First-principles data

| formula | symmetry | method | remark | formation energy per atom [eV atom⁻¹] | expt. |
|---|---|---|---|---|---|
| Ga3In2P5 | Imm2 | mBEEF | doubtful: it includes the strain energy of another functional's geometry | -0.4 | - |
| quaternary Heusler CoCrFeGa | F-43m | r²SCAN | - | 0.0 | - |
| B2 GaNi | Pm-3m | vdW-DF3-opt2 | - | -0.3 | formation enthalpy = -89.7 kJ/mol (by high-temperature direct synthesis calorimetry) |
| Au2Ge2La | I4/mmm | HSE | - | -0.7 | - |
| Ag2GaMg7 | P3m1 | r²SCAN | - | -0.1 | - |
| Br3ClCuTl2 | Immm | r2SCAN+rVV10 | - | -0.8 | - |
| I2K2MoO12U | P21/c | r²SCAN | - | -1.8 | - |
| BiSe3Sn2Te | C2 | HSE | doubtful: it includes the strain energy of another functional's geometry | -0.3 | - |
| AlNbO4 | P21212 | r²SCAN | - | -3.0 | - |
| LaP5 | P21/m | r²SCAN | - | -0.7 | - |
| GeTa2Ti3 | R-3m | r²SCAN | - | -0.1 | - |
| LN-type O3SnZn | - | r²SCAN | - | -1.7 | - |
| La3NRu | Pnma | r²SCAN | - | -0.8 | - |
| FePt | Pmma | r²SCAN | - | -0.3 | FePt (P4/mmm): formation enthalpy = -45.9 kJ/mol |
| CsCuS6 | P-1 | MS2 | - | -0.3 | - |
| Cs2Rb3LiF6 | C2 | PET-MAD-S 1.6 (machine-learned potential) | - | -2.8 | - |